We ran r²SCAN on a (110)-oriented surface of cubic distrontium silicide (outermost layer a half-occupied layer of Sr2Si, subsurface Sr2Si) and found that its occupied surface-state energy relative to the VBM is 0.24 eV and its directionally averaged tensile surface stress is 0.6 N/m.

When TiV2Al2 in P4/mbm, no. 127 is calculated with r²SCAN, the occupation n_3d per Ti atom is 2.8, the centroid of the occupied Ti 3d PDOS (EF = 0) is -1.23 eV, the occupation n_3d per V atom is 4.0, the centroid of the occupied V 3d PDOS (EF = 0) is -1.31 eV, the occupation n_3p per Al atom is 2.5 and the centroid of the occupied Al 3p PDOS (EF = 0) is -2.72 eV.

We ran HSE06 on HfCu in P4/nmm, no. 129 (with the lattice vectors of HfPd) (remark: without LO-TO splitting) and found that its highest Γ-point phonon frequency is 156 cm-1.

We ran HSE06 on La3Ag in P4/mmm, no. 123 (remark: doubtful: it includes the strain energy of another functional's geometry) and found that its E_form is -0.1 eV atom⁻¹.

We ran r²SCAN on PdAg in Fd-3m, no. 227 (remark: metallic, and in good metals electrons carry most of the heat) and found that its electronic thermal conductivity from the Wiedemann–Franz law at 300 K is 200 W/(m K), its B/G ratio is 3.04, its speed of longitudinal sound waves is 4.29 km/s, its shear wave velocity is 2.05 km/s, its mean sound velocity vm is 2.31 km/s, its T_Debye is 273 K and its theoretical minimum κL is 0.74 W/(m K).

We ran r2SCAN+D3(BJ) on a nanosheet of NbS2Br2 in C2/m, no. 12 (layer count 3) and found that its surface electron affinity is 4.1 eV.

When a (110)-oriented surface of IrCo2Ni2Al5 in P4mm, no. 99 (4.1 Å thick film) is calculated with r2SCAN+rVV10, the spin polarisation of the electronic states near the Fermi level is 0.42 % and the largest local spin magnetic moment μ_spin is 1.666 μ_B.

We ran HSE06 on Ag2CuMg in Pmm2, no. 25 and found that its incompressibility is 79 GPa.

When MgMnV(PO4)2F2 in P-1, no. 2 is calculated with r2SCAN+U, the occupation n_2p per O atom is 5.1, the occupied O 2p band centre relative to the VBM is -4.43 eV, the occupation n_2p per F atom is 5.7 and the occupied F 2p band centre relative to the VBM is -5.75 eV.

We ran MGGAC on Cu2Al3 in P-3m1, no. 164 (+1.6% [1-100] uniaxial strain) and found that its electronic density of states near the Fermi level (within about 0.2 eV) is 0.212 states/eV per atom.

When ScVO2Cl2 in Pmm2, no. 25 is calculated with r2SCAN+U+rVV10, the Bader volume averaged over Sc sites is 8.8 Å^3, the Bader volume averaged over V sites is 8.8 Å^3, the Bader volume averaged over O sites is 13.1 Å^3 and the Bader volume averaged over Cl sites is 30.3 Å^3.

When strontium gallate in P2_1/c, no. 14 (T/K = 600) is calculated with r²SCAN, the κL along a in a single 100 nm grain is 1.0 W/(m K), the intragrain lattice thermal conductivity along b for a grain size of 100 nm is 1.1 W/(m K) and the lattice contribution to the thermal conductivity along c within one grain of size 100 nm is 1.0 W/(m K).

When Cd4MnS5 in R3m, no. 160 is calculated with r2SCAN+rVV10, the electron effective mass in the ab plane is 0.20 m_e and the electron m* (∥ c) is 0.22 m_e.

When La2MgPdO6 in R-3, no. 148 is calculated with r²SCAN, the occupation n_2p per O atom is 4.9 and the occupied O 2p band centre relative to the VBM is -2.30 eV.

We ran HSE06 + spin-orbit coupling on p-type carriers in K3(B12H12)I in R-3m, no. 166 and found that its peak thermoelectric power factor per relaxation time at 300 K is 11 ×10¹⁰ W/(m K² s), its peak thermoelectric power factor per relaxation time at 600 K is 10 ×10¹⁰ W/(m K² s) and its peak thermoelectric power factor per relaxation time at 900 K is 9.3 ×10¹⁰ W/(m K² s).

We ran HSE06 on C13H16Br2Zr in P-1 and found that its calculated bandgap energy is 2.9 eV.

We ran r2SCAN0 on cubic BaSnO3 in Pm-3m and found that its atomic volume is 14 Å³/atom. When it is measured, the volume is 13.87 Å³/atom (diffraction).

We ran r2SCAN with HSE06 band edges on the v_O defect in zinc silicate-III in Pnma, no. 62 (direct coordinates 0.39 0.25 0.86, Wyckoff symbol 4c) (remark: further charges may be stable) and found that its ZPL for capture of a valence-band hole (initial charge state +1) is 2.61 eV and its classical barrier height Eb for nonradiative h⁺ capture at q = +1 is 0.01 eV.

We ran r²SCAN on CuScS2 in C2/m, no. 12 (T/K = 600) and found that its frequency at 50% cumulative lattice thermal conductivity is 45 cm-1 and its frequency at 90% cumulative lattice thermal conductivity is 137 cm-1.

When Cs2LiNpI6 in R-3m, no. 166 is calculated with r2SCAN+U, the magnetization M is 0.4 μ_B/atom.

We ran the study of doping limits (r2SCAN, against HSE06's band edges) on orthorhombic perovskite strontium stannate in Pnma, no. 62 and found that its p-type doping limit above the VBM is 0.93 eV and its n-type pinning energy below the CBM is -0.94 eV.

We ran r²SCAN on Cu2MgF6 in Pnnm and found that its modulus of elasticity in shear is 30.5 GPa, its E-modulus is 77.9 GPa, its ν is 0.28, its ρ is 4.13 g cm⁻³, its hydrostatic bulk modulus is 51.5 GPa and its universal anisotropic index is 0.94.

When MgNi2Sn in P6_3/mmc, no. 194 is calculated with r²SCAN, the imaginary part of the dielectric constant due to interband transitions at 0.5 eV is 31, the imaginary part of the dielectric constant due to interband transitions at 0.75 eV is 13, the imaginary part of the dielectric constant due to interband transitions at 1 eV is 14, the imaginary part of the dielectric constant due to interband transitions at 1.25 eV is 13, the imaginary part of the dielectric constant due to interband transitions at 1.5 eV is 11 and the imaginary part of the dielectric constant due to interband transitions at 2 eV is 8.3.

We ran r2SCAN+rVV10 on C26H36N4O8Zn in P-1, no. 2 and found that its energy above the hull (EAH) is 127 meV per atom, its cohesive energy is 4.72 eV atom⁻¹ and its ρ is 1.54 g cm⁻³.

When CeInSn2Br8 in P2/m, no. 10 is calculated with r2SCAN+U, the 300 K effective density of valence-band states NV is 3.9e+19 per cm³, the energy separation to the next valence band of the same spin is 0.33 eV and the energy separation between the spin-up and spin-down valence-band maxima is 0.00 eV.

We ran r²SCAN on a (11-22)-oriented surface of Ca3Si4 in P6_3/m, no. 176 and found that its surface energy is 1.0 J/m2.

We ran r2SCAN+U on CsFe(SO4)2 in P-3m1, no. 164 and found that its maximum spin moment within an atomic sphere is 4.08 μ_B.

We ran r²SCAN on BaRh2Ge2 in I4/mmm, no. 139 and found that its rms displacement of Ba along c at 298 K is 0.096 Å, its rms thermal displacement of Ba atoms normal to the c axis at 298 K is 0.098 Å, its rms displacement of Rh along c at 298 K is 0.099 Å, its rms thermal displacement of Rh atoms normal to the c axis at 298 K is 0.069 Å, its rms displacement of Ge along c at 298 K is 0.098 Å and its rms thermal displacement of Ge atoms normal to the c axis at 298 K is 0.078 Å.

When Pd8Au in I4/mmm, no. 139 is calculated with PBEsol, the electronic density of states near the Fermi level (within about 0.4 eV) is 1.644 states/eV per atom.

When Cs3TlMn2Br9 in P-3m1 is calculated with r2SCAN+U+rVV10, the density of states at the Fermi level is 0.15 per eV per atom.

We ran PBEsol on B5P2AsSb2 in R3m, no. 160 and found that its low-frequency dielectric constant is 11.

When amorphous Ge43Se57 is calculated with r2SCAN+rVV10 (remark: a learned potential made the glass), the mean Born charge of Ge is 2.29 e and the mean Born charge of Se is -1.73 e.